DFT results

Crystal, Case, Functional, Volume [Å³ per atom], expt.
macedonite (lead titanium oxide), uniaxially strained by -3.6% along [100], LAK, 14.1, "unstrained PbTiO3 (P4mm): volume = 12.66 Å³/atom (90 K, diffraction)"